| Compound | Symmetry | Case | Functional | Result | measured |
|---|---|---|---|---|---|
| Ag₅AsSe₄ | P1, #1 | mobile electrons | HSE06 + spin-orbit coupling | Seebeck coefficient at 300 K (doping 1e+18 per cm³) -438 μV/K; Seebeck coefficient at 300 K (doping 1e+19 per cm³) -250 μV/K; Seebeck coefficient at 300 K (doping 1e+20 per cm³) -102 μV/K; Seebeck coefficient at 300 K (doping 1e+21 per cm³) -52 μV/K | - |
| K₂CuF₄ | Cmce, #64 | - | r²SCAN | volume 15.4 Å³ per atom | volume 15.85 Å³/atom (diffraction) |